Experiments find that CaFeAsF (tetragonal ZrCuSiAs-type, P4/nmm, Z = 2, single crystal, 296 K, single-crystal XRD) has a unit cell volume of 129.1 Å³.